Computed values

- AcScO2S [P4mm]: r2SCAN meta-GGA electric field gradient V_zz at Sc 5.16 ×10²¹ V/m², EFG asymmetry parameter η at the Sc site 0.00, Sc NQCC (absolute value) 27.5 MHz, position of the highest-frequency peak in the scandium NQR spectrum 5.89 MHz, electric field gradient V_zz at Ac 15.7 ×10²¹ V/m², EFG asymmetry parameter η at the Ac site 0.00
- gallium fluoride (GaF2) [C2/c]: r2SCAN meta-GGA average Ga Bader charge 1.56 e, average F Bader charge -0.78 e
- ordered ZnGePSb0.5As0.5 [P1], +1.6% (001) biaxial strain: HSE06 hybrid DFT lowest zone-centre optic mode frequency (negative when imaginary) 76.46 cm^-1
- CdAl2O4 (cadmium aluminate) [P2_1/m]: EV93 electron effective mass 0.38 mₑ
- alpha-strontium cyanamide, N self-interstitial: r2SCAN with HSE06 band edges donor level (+1/0) above E_v 1.97 eV, donor level (+1/0) below E_c 2.87 eV, acceptor level (0/−1) above E_v 2.66 eV, acceptor level (0/−1) below E_c 2.17 eV, triple acceptor level (−2/−3) above E_v 4.46 eV, triple acceptor level (−2/−3) below E_c 0.38 eV
- Mg2SiO4 (magnesium orthosilicate) [Cmc2_1], 20 GPa: DFT (PBEsol) theoretical VBM–CBM gap 5.68 eV [experiment: Mg2SiO4 (Pnma) at ambient pressure: optical gap 8.4 eV (optical absorption and reflectivity)]
- nickel selenide (Ni9Se8) [Fm-3m]: r2SCAN meta-GGA net magnetization 0.23 μB/atom
- iron aluminum germanide (Fe2AlGe) [P4/mmm]: r2SCAN meta-GGA (remark: has imaginary modes) most negative phonon frequency -162 cm^-1, highest lattice vibrational frequency 361 cm^-1
- gallium titanium oxide (Ga3TiO6) [C2/m]: r2SCAN+U highest magnetic moment on any atom 0.64 μB, spontaneous magnetization 0.00 T, ferromagnetic stabilization energy relative to the lowest competing magnetic order -112 meV per magnetic atom
- Pm-3m KZnF3(100) on R-3m Sr3V2O8(0001): r2SCAN+rVV10 with HSE06 band edges ΔE_v (KZnF3 relative to Sr3V2O8) -0.997 eV, ΔE_c (KZnF3 relative to Sr3V2O8) 0.148 eV
- vanadium nitride (V4N3) [I4/mmm]: r2SCAN meta-GGA number of electrons in occupied 3d states per V atom 3.6, mean energy of the filled vanadium 3d states measured from the Fermi level -2.79 eV, number of electrons in occupied 2p states per N atom 4.2, mean energy of the filled nitrogen 2p states measured from the Fermi level -5.98 eV
- Heusler AuAgZn2: DFT-LDA electronic DOS in a window of about ±0.2 eV centered on the Fermi energy 0.230 states/eV per atom, mean Fermi velocity ⟨v_F⟩ 14.42 10⁵ m/s
- lead gallium oxide (PbGa2O4) [Ama2], absolute temperature 300 K: r2SCAN meta-GGA 50% thermal conductivity accumulation frequency at 100 nm grain size 64 cm^-1, 90% thermal conductivity accumulation frequency at 100 nm grain size 339 cm^-1
- yttrium nickel copper germanide (Y2Ni3CuGe4) [P-4m2]: r2SCAN meta-GGA bulk resistivity times mean free path along the axis where the product is largest 18.3 ×10⁻¹⁶ Ω m²
- tetragonal CuGaS2(103)/tetragonal CuInS2(103) heterojunction: HSE06 hybrid DFT (remark: not checked against measurements) ΔE_v (CuGaS2 relative to CuInS2) -0.07 eV, ΔE_c (CuGaS2 relative to CuInS2) 0.92 eV
- orthorhombic tungsten monoboride: r2SCAN meta-GGA bulk modulus 361 GPa [experiment: WB (I41/amd): bulk modulus 381 GPa (powder, radial X-ray diffraction in a diamond anvil cell to 36 GPa)]
- La2Sn3 [P4/mbm]: r2SCAN meta-GGA number of electrons in occupied 5p states per Sn atom 2.6, mean energy of the filled tin 5p states measured from the Fermi level -2.44 eV
- barium cobalt iridium germanide (BaCoIrGe2) [I-4m2]: r2SCAN meta-GGA plasma frequency 2.60 eV, Fermi-surface rms average of v_F 4.61 ×10⁵ m/s, resistivity–mean free path product (ρλ) 34.6 ×10⁻¹⁶ Ω m², minimum unscreened plasma frequency 2.38 eV, maximum Drude plasma frequency 3.00 eV, ρ × λ (best axis) 29.1 ×10⁻¹⁶ Ω m²
- ordered Mg0.25Cd0.75Te [Amm2]: G0W0 from r2SCAN offset of the lowest direct bandgap above the fundamental bandgap in one-shot GW before excitonic corrections 0.00 eV
- strontium indium silicide (Sr3In2Si4) [C2/m]: r2SCAN meta-GGA mean imaginary dielectric constant ε₂ due to interband transitions at wavelengths of 800 to 2500 nm 12
- V7Pd [I4/mmm]: r2SCAN meta-GGA shear elastic modulus 66.3 GPa, Young's modulus (Y) 179 GPa, lateral contraction ratio ν 0.35, ρ_calc 7.20 g/cc, incompressibility K 203 GPa, universal elastic anisotropy index 0.41
- Zr3FeCu [C2/m], (100) surface, 11.8 Å film: HSE06 hybrid DFT theoretical VBM–CBM gap 0.00 eV
- Sr3Al2P4 [C2/c], Si on Al's site: DD-RSH-CAM (remark: further charges may be stable) donor level (+1/0) above E_v 1.96 eV, donor level (+1/0) below E_c 0.22 eV, acceptor level (0/−1) above E_v 1.98 eV, acceptor level (0/−1) below E_c 0.20 eV
- Zr-Mo compound Zr5Mo2 [I4/mmm]: r2SCAN meta-GGA lowest zone-centre optic mode frequency (negative when imaginary) 13.63 cm^-1